Calculated properties

| compound | symmetry | theory | result | experiment |
|---|---|---|---|---|
| Ca2AuBi | Fm-3m, #225 | DFT-PBEsol | lowest optical phonon at the zone centre (negative if imaginary) 37.47 cm⁻¹; mean linear thermal expansion coefficient at 300 K 23.18 10⁻⁶/K; mean Grüneisen parameter at 300 K 2.140; heat capacity at constant pressure at 300 K 101.52 J/(mol K); entropy at 298.15 K 194.40 J/(mol K) | - |
| D022-TiGa3 | I4/mmm | DFT-PBEsol | lowest optical phonon at the zone centre (negative if imaginary) 112.8 cm⁻¹; mean linear thermal expansion coefficient at 300 K 13.41 10⁻⁶/K; thermal expansion coefficient across the c axis at 300 K 14.00 10⁻⁶/K; thermal expansion coefficient along the c axis at 300 K 12.23 10⁻⁶/K; mean Grüneisen parameter at 300 K 1.759; heat capacity at constant pressure at 300 K 96.80 J/(mol K) | - |
| Pd5Al3 | Cmmm, #65 | DFT-PBEsol | lowest optical phonon at the zone centre (negative if imaginary) 54.83 cm⁻¹; mean linear thermal expansion coefficient at 300 K 11.39 10⁻⁶/K; mean Grüneisen parameter at 300 K 2.247; heat capacity at constant pressure at 300 K 191.28 J/(mol K); entropy at 298.15 K 253.04 J/(mol K) | - |
| hcp Pb | - | DFT-PBEsol | lowest optical phonon at the zone centre (negative if imaginary) 26.75 cm⁻¹; mean linear thermal expansion coefficient at 300 K 25.40 10⁻⁶/K; thermal expansion coefficient across the c axis at 300 K 25.93 10⁻⁶/K; thermal expansion coefficient along the c axis at 300 K 24.33 10⁻⁶/K; mean Grüneisen parameter at 300 K 2.618; heat capacity at constant pressure at 300 K 26.69 J/(mol K) | Pb (Fm-3m): linear thermal expansion coefficient 29.4 10⁻⁶/K, linear thermal expansion coefficient 29 10⁻⁶/K (typical value), Grüneisen parameter 2.73 (293 K, from expansion), heat capacity 6.41 cal/(mol K) (298 K); Pb (fcc, Fm-3m): linear thermal expansion coefficient 29.3 10⁻⁶/K (293 K) |
| MgGe2 | R-3m | DFT-r2SCAN | lowest optical phonon at the zone centre (negative if imaginary) 156.0 cm⁻¹; mean linear thermal expansion coefficient at 300 K 16.60 10⁻⁶/K; thermal expansion coefficient across the c axis at 300 K 12.65 10⁻⁶/K; thermal expansion coefficient along the c axis at 300 K 24.50 10⁻⁶/K; mean Grüneisen parameter at 300 K 1.545; heat capacity at constant pressure at 300 K 72.87 J/(mol K) | - |
| wurtzite AlAs | - | DFT-PBEsol | lowest optical phonon at the zone centre (negative if imaginary) 67.04 cm⁻¹; mean linear thermal expansion coefficient at 300 K 3.539 10⁻⁶/K; thermal expansion coefficient across the c axis at 300 K 3.594 10⁻⁶/K; thermal expansion coefficient along the c axis at 300 K 3.429 10⁻⁶/K; mean Grüneisen parameter at 300 K 0.479; heat capacity at constant pressure at 300 K 44.24 J/(mol K) | AlAs (F-43m): linear thermal expansion coefficient 5.2 10⁻⁶/K (300 K), linear thermal expansion coefficient 4.28 10⁻⁶/K (300 K, handbook value), Grüneisen parameter 0.66 (high-temperature value, thermal expansion), heat capacity 43.2 J/(mol K) (300 K, handbook value); AlAs (sphalerite, F-43m): linear thermal expansion coefficient 5.2 10⁻⁶/K (300 to 1100 K, mean, from lattice parameter data) |
| CdAlAsSe | R3m, #160 | PET-OMAD-S (machine-learned potential) | lowest optical phonon at the zone centre (negative if imaginary) 48.09 cm⁻¹; mean linear thermal expansion coefficient at 300 K 5.376 10⁻⁶/K; mean Grüneisen parameter at 300 K 0.617; heat capacity at constant pressure at 300 K 92.80 J/(mol K); entropy at 298.15 K 139.80 J/(mol K) | - |
| Al2B4N5As | R3, #146 | DFT-r2SCAN | lowest optical phonon at the zone centre (negative if imaginary) 226.2 cm⁻¹; mean linear thermal expansion coefficient at 300 K 3.604 10⁻⁶/K; mean Grüneisen parameter at 300 K 0.890; heat capacity at constant pressure at 300 K 162.7 J/(mol K); entropy at 298.15 K 104.03 J/(mol K) | - |
| half-Heusler TiPdSn | F-43m, #216 | PET-OMAD-S (machine-learned potential) | lowest optical phonon at the zone centre (negative if imaginary) 195.1 cm⁻¹; mean linear thermal expansion coefficient at 300 K 9.604 10⁻⁶/K; mean Grüneisen parameter at 300 K 1.822; heat capacity at constant pressure at 300 K 71.61 J/(mol K); entropy at 298.15 K 99.60 J/(mol K) | - |
| RhCu2Al4 | Cmmm, #65 | DFT-r2SCAN | lowest optical phonon at the zone centre (negative if imaginary) 110.1 cm⁻¹; mean linear thermal expansion coefficient at 300 K 10.52 10⁻⁶/K; mean Grüneisen parameter at 300 K 1.693; heat capacity at constant pressure at 300 K 160.30 J/(mol K); entropy at 298.15 K 183.26 J/(mol K) | - |
| GeAs2 | Pa-3, #205 | DFT-r2SCAN | lowest optical phonon at the zone centre (negative if imaginary) 54.85 cm⁻¹; mean linear thermal expansion coefficient at 300 K 14.94 10⁻⁶/K; mean Grüneisen parameter at 300 K 1.576; heat capacity at constant pressure at 300 K 73.71 J/(mol K); entropy at 298.15 K 110.70 J/(mol K) | - |
| HfWSi | Pnma, #62 | DFT-r2SCAN | lowest optical phonon at the zone centre (negative if imaginary) 99.80 cm⁻¹; mean linear thermal expansion coefficient at 300 K 5.811 10⁻⁶/K; mean Grüneisen parameter at 300 K 1.618; heat capacity at constant pressure at 300 K 68.40 J/(mol K); entropy at 298.15 K 86.94 J/(mol K) | - |